{"compound": "TiNiPtGa", "space_group": "F-43m", "method": "DFT (r2SCAN)", "reflectance (450 nm) [%]": 47, "reflectance (550 nm) [%]": 48, "reflectance (633 nm) [%]": 45, "reflectance (650 nm) [%]": 44}
{"compound": "Sr2MnAs2", "space_group": "Cmc21", "method": "r2SCAN+rVV10 and HSE06", "strongest infrared line [cm-1]": 168, "strongest infrared line's intensity [km/mol]": 259, "total infrared intensity [km/mol]": 1187, "highest polar longitudinal frequency [cm-1]": 245}
{"compound": "NaGaBiSb3", "space_group": "Pnma", "system": "temperature: 300", "method": "Boltzmann equation in r2SCAN+rVV10", "mean lattice thermal conductivity at 300 K by the Boltzmann equation in r2SCAN [W/(m K)]": 0.74, "lattice thermal conductivity in its worst direction at 300 K by the Boltzmann equation in r2SCAN [W/(m K)]": 0.38, "ratio of the best direction's lattice thermal conductivity to the worst's at 300 K by the Boltzmann equation in r2SCAN": 3.72, "mean width of the phonons, as a share of their frequency, at 300 K by the Boltzmann equation in r2SCAN [%]": 3.46, "share of the lattice thermal conductivity that is tunnelling between modes at 300 K by the Boltzmann equation in r2SCAN [%]": 12.10}
{"compound": "potassium hydroxide (KOH)", "space_group": "P21/c", "system": "(1 0 0) surface, outermost layer H, subsurface O, from the bulk band edges", "method": "DFT (r2SCAN)", "surface ionization energy [eV]": 3.92}
{"compound": "Co2Sn5", "space_group": "C2/c", "method": "DFT (r2SCAN)", "states at the Fermi level per eV per atom of its element (Co 3d)": 0.78, "states at the Fermi level per eV per atom of its element (Sn 5s)": 0.064, "states at the Fermi level per eV per atom of its element (Sn 5p)": 0.30}
{"compound": "Ti7TaN8", "space_group": "Fm-3m", "method": "DFT (r2SCAN)", "mean linear thermal expansion (1000 K) [ppm/K]": 9.6, "mean linear thermal expansion (1300 K) [ppm/K]": 9.8}
{"compound": "YAgOSe", "space_group": "P4/nmm", "method": "DFT (r2SCAN)", "strongest infrared line [cm-1]": 356, "strongest infrared line's intensity [km/mol]": 1439, "total infrared intensity [km/mol]": 2723, "highest polar longitudinal frequency [cm-1]": 562}
{"compound": "PbB2HfS6", "space_group": "R-3", "method": "DFT (LDA)", "formation energy [eV/atom]": -0.78}
{"compound": "Fe3Ir", "space_group": "Pmmn", "method": "DFT (r2SCAN)", "largest spin moment within a sphere [μB]": 2.88}
{"compound": "orthorhombic La2TiO5", "system": "O 1s core level, reference: IrO2, in space group 136", "method": "DFT (r2SCAN)", "binding energy from the valence band top [eV]": 527.60, "binding energy shift [eV]": -2.40, "initial state part of the shift [eV]": -3.70, "screening part of the shift [eV]": 1.30}
{"compound": "C6H6CeNO8S", "space_group": "P-1", "method": "r2SCAN+rVV10", "volume [Å³/atom]": 10.4, "expt.": "volume = 10.69 Å³/atom (293 K, diffraction)"}
{"compound": "Cu3Au8Al2", "space_group": "Cmmm", "method": "DFT (r2SCAN)", "unscreened plasma energy of free electrons [eV]": 7.21, "least unscreened plasma energy over polarisations [eV]": 6.79, "plasmonic quality −ε1/ε2 at 633 nm": 2.9, "sunlight absorbed by an opaque piece [%]": 17, "daylight through a 10 nm film [%]": 41, "width of hyperbolic range [eV]": 0.00}
{"compound": "Mg3SnAs2Se2", "space_group": "P-4m2", "system": "temperature: 300", "method": "Boltzmann equation in PET-MAD, on a structure that the potential relaxed and DFT didn't", "mean lattice thermal conductivity at 300 K by the Boltzmann equation in a learned potential [W/(m K)]": 14.83, "lattice thermal conductivity in its best direction at 300 K by the Boltzmann equation in a learned potential [W/(m K)]": 17.32, "lattice thermal conductivity in its worst direction at 300 K by the Boltzmann equation in a learned potential [W/(m K)]": 9.86, "ratio of the best direction's lattice thermal conductivity to the worst's at 300 K by the Boltzmann equation in a learned potential": 1.76, "mean lattice thermal conductivity with one isotope of each element at 300 K by the Boltzmann equation in a learned potential [W/(m K)]": 15.73, "mean width of the phonons, as a share of their frequency, at 300 K by the Boltzmann equation in a learned potential [%]": 0.62}
{"compound": "lead selenate (PbSeO4)", "space_group": "P21/c", "method": "DFT (r2SCAN)", "nearest neighbours (Se–O) [Å]": 1.64, "nearest neighbours (Pb–O) [Å]": 2.56}
{"compound": "NaBaP3O6N3H3", "space_group": "C2/m", "method": "DFT (r2SCAN)", "elastic constant (C46) [GPa]": -0.4}
{"compound": "Ti2Ta2Ru", "space_group": "I4/mmm", "system": "same cell size and shape as Ti2Mo2Ru", "method": "hybrid DFT (HSE06)", "calculated band gap [eV]": 0.00}
{"compound": "Pt2Sb", "space_group": "Aea2", "method": "DFT (r2SCAN)", "states at the Fermi level [per eV per atom]": 0.47}
{"compound": "ordered V2Ga0.5Al0.5", "space_group": "P4/mmm", "method": "DFT (r2SCAN)", "wavelength (dip in reflectance) [nm]": 660, "reflectance (dip in reflectance) [%]": 51}
{"compound": "melt-quenched amorphous HfO2-ZrO2 (molar ratio 65:35)", "method": "r2SCAN+rVV10", "remark": "a learned potential made the glass; this method failed its lab check; its conductivities tend to be low", "Allen-Feldman thermal conductivity (600 K) [W/(m K)]": 1.03}
{"compound": "NpSn3", "space_group": "Pm-3m", "method": "DFT (r2SCAN)", "formation energy [eV/atom]": -0.34}
{"compound": "lanthanum calcium borate (CaLa2B10O19)", "space_group": "C2", "method": "DFT (r2SCAN)", "r2SCAN gap without the coupling [eV]": 5.37, "expt.": "band gap = 8.3 eV"}
{"compound": "orthorhombic Nb5B6 (010)/orthorhombic TlF (100) junction", "method": "r2SCAN+rVV10", "remark": "this method failed a lab check: work of separation", "work of separation [J/m²]": 1.37}
{"compound": "Ru2Si on GaSb(001)", "method": "DFT (r2SCAN)", "interface energy [J/m²]": 1.20}
{"compound": "Cs3MnH5", "space_group": "I4/mcm", "method": "r2SCAN shifted to the HSE06 gap", "refractive index at long wavelengths": 1.73, "electronic permittivity": 2.98, "refractive index at 589 nm": 1.78, "birefringence at long wavelengths": 0.016, "birefringence at 589 nm": 0.018, "Abbe number": 19}